DFT results

Crystal	Symmetry	Case	Functional	Mean atomic volume [Å^3/atom]	experiment
C4H5N3O2	P1	-2% uniaxial strain along [010]	rVV10	9.1	unstrained C4H5N3O2 (P1): volume = 9.69 Å³/atom (105 K, diffraction)
CsNa2BSeS2	Pmmn	-	r²SCAN+rVV10	25.7	-
HfPt3S8	P-3m1	-	rVV10	20.1	-
Sr2GaNbO6	I4/m	-	DFT (r2SCAN)	12.3	-
Ga12Al6Sn	R-3m	-	DFT (r2SCAN)	18.6	-
TaAsO5	P4/nmm	under uniaxial strain of -2.4% in the [110] direction	r²SCAN+rVV10	12.5	-
C18H4F4N4O4	P-1	-	rVV10	10.9	-
SmRu2B2	Fddd	-	DFT (r2SCAN)	14.6	-
CsHgSbTe3	Cmc21	-	r²SCAN+rVV10	36.6	-
CdSn5Te6	C2/m	biaxial ε_∥ = +3%, (001) plane	DFT (r2SCAN)	32.5	-
Ra6IrAg	R3	-	DFT (r2SCAN)	58.0	-
LaBi2	Cmmm	-	r²SCAN+rVV10	31.9	-
Li4RhOsO6	C2	-	DFT (r2SCAN)	9.0	-
Ag2Nb4O11	Cc	-	DFT (r2SCAN)	12.2	volume = 12.12 Å³/atom (diffraction)
ZnIn2Po4	I-4	-	r²SCAN+rVV10	36.0	-
KIn5Se8	C2/m	-	r²SCAN+rVV10	27.0	-